Computed values

| Crystal | Space group | System | Method | Remark | Result | expt. |
|---|---|---|---|---|---|---|
| ordered Rb₁.₅Na₀.₅BeF₄ | P3̄m1, no. 164 | - | HSE06 | - | computed band-gap energy 9.1 eV | - |
| BaMgPH | P63mc | -3% biaxial strain in the (0001) plane, other dimensions held | r²SCAN | - | lowest q = 0 optical phonon frequency ν_opt (minus sign if imaginary) 70.29 cm^-1; orientationally averaged electronic relative permittivity ε_r,∞ 6.207; static refractive index n(0) averaged over directions 2.491 | - |
| Li₂NpO₄ | Pnma, no. 62 | - | r2SCAN+U | - | magnetic moment per atom 0.0 μB per atom | - |
| Mn2CoAl | F-43m | As substituting for Co, 1 in 8 | PBEsol | doubtful | net spin magnetisation per cell 16 Bohr magnetons; maximum spin magnetic moment on a single atom 2.478 Bohr magnetons | - |
| NaCl(110)/La₂Si₂O₇(011) heterojunction | - | - | r2SCAN+rVV10 with HSE06 band edges | - | valence band offset (NaCl relative to La₂Si₂O₇) -0.856 eV; conduction band offset (NaCl relative to La₂Si₂O₇) -1.12 eV | - |
| BrF₄LiU | C2/m, no. 12 | - | r2SCAN+U | - | electron effective mass m_n* (density of states) 26 m0; conduction-band effective DOS at room temperature 3.3e+21 cm^-3; energy separation to the next conduction band of the same spin 0.40 eV; density of states effective mass of holes 24 m0; valence band effective density of states N_v at room temperature 2.9e+21 cm^-3; valence-band separation E_v1 − E_v2 within the VBM spin channel 0.19 eV | - |
| La2MgCBi | P4/mmm | - | r2SCAN+rVV10 | - | ε_1 at 633 nm 8.7; imaginary dielectric function ε_2(633 nm) 11 | - |
| B4C | Cm | - | r²SCAN | - | E_f -0.1 eV per atom | B4C (R-3m): formation enthalpy -71.55 kJ/mol (298 K) |
| CsTlY2S4 | P-6m2 | at 600 K | r2SCAN+rVV10 | - | median v_g of heat-carrying phonons along the direction of lowest κ 2.2 km/s; median phonon scattering time for heat-carrying modes in the direction of poorest heat conduction 20 ps | - |
| GaPtSc | P6₃/mmc, no. 194 | - | PBEsol | without LO-TO splitting | highest phonon wavenumber at q = 0 (without LO–TO splitting) 288 cm^-1 | - |
| CeNp₃O₈ | Cmmm, no. 65 | - | r2SCAN shifted to the HSE06 gap | - | zero-frequency electronic refractive index 2.44; optical permittivity ε_opt 5.96; index of refraction at 589 nm 3.39; long-wavelength birefringence 0.075; birefringence at 589 nm 0.619; threshold energy for direct absorption of 1 per micrometer 2.07 eV | - |
| CeRhAl | Pnma | dilute Si solute | r²SCAN | it replaces Al; with a chemical potential of -1.05 eV for the replaced atom | ΔH_sol (elemental solute reference) -1.42 eV | - |
| CrH2 | I4/mmm | - | r²SCAN | - | upper limit of the phonon spectrum 1284 cm^-1; centroid of the phonon DOS 758 cm^-1; Debye temperature θ_D from the average phonon frequency 1454 K; maximum phonon gap 288 cm^-1; zero-point energy 140.9 meV atom⁻¹; gravimetric heat capacity at constant volume (298 K) 0.594 kJ/(kg K) | - |
| Rb4PdAs2S8 | P-1 | - | r2SCAN+rVV10 | - | 4p-projected electron count per As site in the occupied bands 2.7; 3p-projected electron count per S site in the occupied bands 4.7; barycentre of the filled part of the S 3p band referenced to the valence band edge E_v -2.00 eV | - |
| RhSnSbO6 | P42nm | holes | r2SCAN with spin–orbit coupling | The undoped crystal's own electrons and holes change the coefficient by 10 μV/K or more up to 10¹⁸ per cm³ at 900 K, and the second set's often at heavier doping and lower temperature too. Those values hang on the gap, and on giving electrons and holes the same relaxation time. r2SCAN usually makes a gap too narrow. HSE06 gives these bands a gap of 2.65 eV; The holes are so heavy that they may hop rather than move in bands, which the calculation assumes | S at carrier concentration 1e+18 cm⁻³ and T = 900 K 320 uV/K; S at carrier concentration 1e+19 cm⁻³ and T = 900 K 660 uV/K; S at carrier concentration 1e+20 cm⁻³ and T = 900 K 469 uV/K; S at carrier concentration 1e+21 cm⁻³ and T = 900 K 269 uV/K | - |
| Mo₂S₄Te₂W | Cm, no. 8 | atomically thin sheet, 1L nanosheet | rev-vdW-DF2 | doubtful: it includes the strain energy of another functional's geometry | E_f -0.6 eV per atom | - |
| BiMg₄Ni | Immm, no. 71 | - | r²SCAN | - | Ni 3d partial density of states at the Fermi level per eV per Ni atom 0.41; Bi 6s partial density of states at the Fermi level per eV per Bi atom 0.037; Bi 6p partial density of states at the Fermi level per eV per Bi atom 0.23 | - |
| Ga₃GeSr₂Zn₄ | P4̄m2, no. 115 | - | r²SCAN | - | 3d-projected electron count per Zn site in the occupied bands 9.9; band center ε_3d − E_F of occupied Zn states -7.46 eV; 4s-projected electron count per Ga site in the occupied bands 1.6; band center ε_4s − E_F of occupied Ga states -6.19 eV; 4p-projected electron count per Ga site in the occupied bands 3.1; band center ε_4p − E_F of occupied Ga states -2.34 eV | - |
| NbTe₂ | R3m, no. 160 | - | HSE06 | - | highest Nb on-site moment magnitude within atom-centered spheres 0.69 Bohr magnetons | - |
| Pu4Sb3P | Pm-3m | - | HSE12s | doubtful: it includes the strain energy of another functional's geometry | excess enthalpy over a mechanical mixture of Fm3̄m PuSb and Fm3̄m PuP -276.9 meV atom⁻¹ | - |
| IrO₆Sr₂Zr | I4/m, no. 87 | - | r²SCAN | - | DOS at E_F 0.33 per eV per atom | - |
| Au₂Gd | I4/mmm, no. 139 | - | r²SCAN | - | magnetic moment per atom 0.0 μB per atom | - |
| C₅H₆AgClN₂O₄ | P1̄, no. 2 | - | r2SCAN+rVV10 | - | cell volume per atom 11 Å³/atom | volume 11.17 Å³/atom (113 K, diffraction) |
| CaTi4Rh5 | P4/mmm | - | r²SCAN | - | bare plasma frequency ω_pl 3.01 eV; rms Fermi velocity ⟨v_F²⟩^(1/2) 2.72 ×10⁵ m/s; figure of merit ρ_0λ 16.5 ×10⁻¹⁶ Ω m²; ω_p,min 1.53 eV; ħω_p (max) 3.52 eV; resistivity × MFP along the best axis 12.1 ×10⁻¹⁶ Ω m² | - |
| CoFe₂Zn | P4/mmm, no. 123 | - | r²SCAN | - | ħω_p (intraband, unscreened) 5.07 eV; lowest principal unscreened plasma frequency 4.80 eV; first (lowest) plasmon energy 15.53 eV; plasmonic FOM (−Re ε/Im ε) at 633 nm 0.51; solar absorptance of an opaque sample 34 %; fraction of daylight transmitted by a 10-nm-thick film 22 % | - |
| SnTeZr | P4/nmm, no. 129 | - | HSE06 with spin–orbit coupling | - | intrinsic Seebeck coefficient at 600 K with DOS scattering 34 uV/K; intrinsic Seebeck coefficient at 900 K with DOS scattering 44 uV/K | - |
| Al₉Nb₂Y₃ | Immm, no. 71 | - | r²SCAN | - | ε_1 at 633 nm 3.8; imaginary dielectric function ε_2(633 nm) 21 | - |
| AlCl₄Li | P2₁/c, no. 14 | - | r²SCAN | - | gravimetric heat capacity at constant volume (298 K) 0.761 kJ/(kg K) | - |
| Cl₄W | C2/m, no. 12 | - | PBE | - | E_f -0.9 eV per atom | formation enthalpy -443 kJ/mol (298 K) |
| AgAu₄Pd₄ | I4/mmm, no. 139 | - | r²SCAN | metallic, and in good metals electrons carry most of the heat | K/G 4.03; longitudinal acoustic velocity 3.79 km/s; shear wave velocity 1.64 km/s; Debye sound velocity v_D 1.85 km/s; characteristic Debye temperature Θ 217 K; κ_ph,min 0.61 W m⁻¹ K⁻¹ | - |
| Bi2O3 | P-421c | - | r²SCAN | - | largest thickness-shear coupling k² 1.9 %; max. e31,f (clamped film) 0.47 C/m2; energy harvesting figure of merit in the optimum orientation 0.6 GPa | - |
| WRuAg2 | I-4m2 | - | r²SCAN | - | crystal density 13.44 g/cm^3; mean nearest-neighbor separation 2.780 Å; lattice parameter along the a axis 4.005 Å; c 7.716 Å; mean Ag-site bond distance (CN = 12) 2.798 Å | - |